First-principles data

Task: estimate the DFT-PBE result for hexagonal BaAuAs [P6_3/mmc, hexagonal].
Answer: net moment 0.0 μB per atom

Q: What does TASK give for antifluorite potassium sulphide (external pressure of 6 GPa)?
A: The theoretical smallest direct gap is 5.466 eV.

Q: What does hybrid DFT (HSE06) give for monoclinic Mg2NbN3 [Cc, monoclinic]?
A: The theoretical least direct gap is 2.61 eV.

Q: What does DFT (r2SCAN) give for cubic Mn2MoN4 [Fd-3m, cubic]?
A: The energy of formation is -0.4 eV per atom.

Q: What does PET-OMAD-S (machine-learned potential) give for trigonal SrSn2Si2 [P-3m1, trigonal]?
A: The shear modulus (Hill average) is 26.58 GPa, the Young's modulus (Hill average) is 66.67 GPa, the elastic constant C11 is 81.95 GPa, the elastic constant C12 is 44.30 GPa, the elastic constant C13 is 24.24 GPa and the elastic constant C33 is 65.67 GPa.

Task: estimate the DFT-PBE result for monoclinic Ba2Ta4O11 [Pm, monoclinic].
Answer: density 8.47 g/cm³, energy above competing phases 227 meV/atom, cohesive energy 6.87 eV/atom and states at Fermi level 0.23 per eV per atom

Q: What does DFT (r2SCAN) give for monoclinic EuSbO4 [C2/c, monoclinic]?
A: The largest atomic moment is 5.93 μB, the magnetisation is 0.92 T and the lead of parallel spins over the best other order is 1 meV per magnetic atom.

Task: estimate the r2SCAN+rVV10 result for orthorhombic TlSnF3 [Cmcm, orthorhombic].
Answer: bulk modulus 23 GPa

Q: What does DFT-PBE give for rhombohedral YSc2In2N5 [R3m, rhombohedral] (+0.8% equibiaxial strain in (0001))?
A: The theoretical smallest direct gap is 1.163 eV.

Task: estimate the r2SCAN+rVV10 result for tetragonal Si2O3Br2 [I4_1, tetragonal].
Answer: net moment 0.0 μB per atom

Task: estimate the PBE force theorem result for tetragonal NaMnSb [P4/nmm, tetragonal] (transition: Néel).
Answer: Curie-Weiss temperature by the force theorem -2101 K, magnon bandwidth by the force theorem 102 meV and magnon speed by the force theorem 18.7 km/s

Q: What does DFT (r2SCAN) give for monoclinic GaSb(PO4)2 [C2, monoclinic]?
A: The density is 3.54 g/cm³, the energy above competing phases is 30 meV/atom and the cohesive energy is 5.05 eV/atom.

Q: What does r2SCAN+D4 give for rhombohedral GaGe2Te [R3m, rhombohedral]?
A: The volume is 26 Å³ per atom.

Q: What does DFT-PBEsol give for cubic sodium sulphide (-1% equibiaxial strain in (001))?
A: The shear modulus (Hill average) is 18.67 GPa, the Young's modulus (Hill average) is 46.78 GPa, the energy relative to the unstrained cell is 1.092 meV/atom, the mean in-plane stress, positive in tension is -0.638 GPa and the Poisson's ratio (Hill average) is 0.253.

Task: estimate the revPBE+D3(BJ) result for α-quartz SiO2 [P3121].
Answer: volume 12 Å³ per atom
In experiments on SiO2 (P3121), the volume is 12.57 Å³/atom (diffraction).

Task: estimate the DFT-PBEsol result for zinc-blende AlP [F-43m] (at 3 GPa).
Answer: volume 20 Å³ per atom

Task: estimate the SCAN result for D022 tantalum trialuminide [I4/mmm, tetragonal].
Answer: density of states within about 0.4 eV of the Fermi level 0.163 states/eV per atom

Q: What does DFT (r2SCAN) give for trigonal K2Lu3Zn6Ge4 [P-3m1, trigonal] (wavelength: 633, thickness: 10)?
A: The least plasma energy over polarisations is 0.20 eV, the ratio of the second-greatest to the greatest of the three principal plasma energies is 1, the reflectance at 633 nm is 44 %, the plasmonic quality −ε1/ε2 at 633 nm is 0.00, the lightness L* is 74 and the redness a* is -3.

Q: What does r2SCAN0 give for BaGaGeH [P3m1] (remark: doubtful)?
A: The theoretical band gap is 1.6 eV.

Task: estimate the DFT-PBE result for MgZnO2 [P4/mmm] (+3% shear strain between [001] and [100]) (remark: doubtful).
Answer: hole mass (harmonic mean over directions) 0.759 m_e

Q: What does DFT (r2SCAN) give for hexagonal Li2GeO3 (lithium metagermanate) [P6_1, hexagonal]?
A: The theoretical least direct gap is 4.12 eV.
Measurements on Li2GeO3 (Cmc21) find an optical gap of 6.0 eV.

Q: What does DFT-PBEsol give for rhombohedral ScInN2 [R3m, rhombohedral]?
A: The lowest optical phonon at the zone centre (negative if imaginary) is 106.1 cm⁻¹.

Q: What does DFT (r2SCAN) give for NiPd2Al3 [Cmmm]?
A: The density is 7.27 g/cm³, the energy above competing phases is 45 meV/atom, the cohesive energy is 4.74 eV/atom and the states at Fermi level is 0.31 per eV per atom.

Task: estimate the DFT-PBEsol result for AlAs (aluminum arsenide) (+1.5% [111] uniaxial strain).
Answer: bulk modulus 70 GPa
As measured, unstrained AlAs (zincblende, F-43m) has a bulk modulus of 77 GPa.

Q: What does DFT (r2SCAN) give for tetragonal YTa3Ru2 [P4/mmm, tetragonal]?
A: The density is 13.03 g/cm³, the energy above competing phases is -37 meV/atom, the cohesive energy is 7.10 eV/atom and the states at Fermi level is 0.51 per eV per atom.

Q: What does DFT (r2SCAN) give for monoclinic BaMnFeOSe2 [P2_1/m, monoclinic]?
A: The density is 5.01 g/cm³, the energy above competing phases is 4 meV/atom and the cohesive energy is 4.57 eV/atom.

Q: What does r2SCAN+rVV10 give for rhombohedral LuBiCd2O6 [R-3, rhombohedral]?
A: The net moment is 0.0 μB per atom.

Q: What does DFT (r2SCAN) give for cubic SrI2 (strontium iodide) [Fm-3m, cubic]?
A: The volume is 43 Å³ per atom.
When SrI2 (Pbca) is measured, the volume is 41.18 Å³/atom (diffraction).

Q: What does hybrid DFT (HSE06) give for monoclinic Cs2Zn3TeS3 [C2/m, monoclinic]?
A: The theoretical least direct gap is 1.97 eV.

Task: estimate the r2SCAN, of the electrons alone, at long wavelengths result for tetragonal HgGeTe5 [I-4, tetragonal].
Answer: birefringence 0.626 and refractive index 4.100

Q: What does DFT-PBE give for orthorhombic CoCuSn2 [Pmn2_1, orthorhombic]?
A: The volume is 17 Å³ per atom.

Task: estimate the r2SCAN+D4 result for rhombohedral (As4O6)(P4O9) [R3, rhombohedral].
Answer: density 3.24 g/cm³ and energy above competing phases 186 meV/atom